First-principles data

a Pourbaix diagram (r2SCAN, with tabulated energies of ions and oxides) run on Cu₂Si₂Sm [I4/mmm], pH: 7 finished: thermodynamic driving force for aqueous decomposition at pH 7 and a potential of 0 V = 2.19 eV atom⁻¹, proportion of atoms other than O and H forming aqueous or gaseous species at 0 V and pH 7 = 60 %, Pilling–Bedworth ratio for the O-containing solids formed at pH 7 and 0 V = 0.0
a Pourbaix diagram (r2SCAN, with tabulated energies of ions and oxides) run on Al₄BaLa [P6/mmm], pH: 7 finished: thermodynamic driving force for aqueous decomposition at pH 7 and a potential of 0 V = 4.57 eV atom⁻¹, proportion of atoms other than O and H forming aqueous or gaseous species at 0 V and pH 7 = 33 %